DFT results

## Au-Ag-Co-In compound Au₂AgCoIn₂ (No. 115)
LDA results
remark: not the ground state
net spin moment: 0.2 μB per atom

## Yb-Hf-Ir compound YbHf₂Ir₃ (No. 123)
r2SCAN results
net spin moment: 0.0 μB per atom

## ordered Ta₀.₅Nb₀.₅Fe (No. 123)
r2SCAN results
net spin moment: 0.5 μB per atom

## Sr2VS4 (P21/m)
r2SCAN+rVV10 results
net spin moment: 0.0 μB per atom

## TlFeBr₃ (thallium iron bromide) (No. 62), (010) slab, film 3.8 angstroms in thickness
r2SCAN results
net spin moment: 0.8 μB per atom

## RaPuO₄ (radium plutonium oxide) (No. 57)
r2SCAN+U results
net spin moment: 0.3 μB per atom

## Ni3Pd (C2/m)
r2SCAN results
net spin moment: 0.7 μB per atom
observed: Ni0.75Pd0.25 (alloy, Fm-3m): saturation moment per atom 0.59 μB

## Li3SbO4 (P2/c)
r2SCAN results
net spin moment: 0.0 μB per atom

## Nb₂C (niobium carbide) (No. 164)
rev-vdW-DF2 results
net spin moment: 0.0 μB per atom

## CuNi₃O₄ (copper nickel oxide) (No. 65)
r2SCAN+U results
remark: the magnetic order is undecided
net spin moment: 0.0 μB per atom

## Cs₂HgMoCl₆ (cesium mercury molybdenum chloride) (No. 166)
r2SCAN+U+rVV10 results
net spin moment: 0.0 μB per atom

## Rb3Y3PuS8 (R-3m)
r2SCAN+rVV10 results
net spin moment: 0.3 μB per atom

## Cr7C3 (Pnma)
vdW-DF3-opt2 results
net spin moment: 0.0 μB per atom

## AlSiTe₃ (No. 162)
r2SCAN+D4 results
net spin moment: 0.0 μB per atom

## K₂MgGa₃F₁₂ (potassium magnesium gallium fluoride) (No. 224)
r2SCAN results
net spin moment: 0.0 μB per atom

## rhombohedral CrLaO₃
r2SCAN+U results
net spin moment: 0.0 μB per atom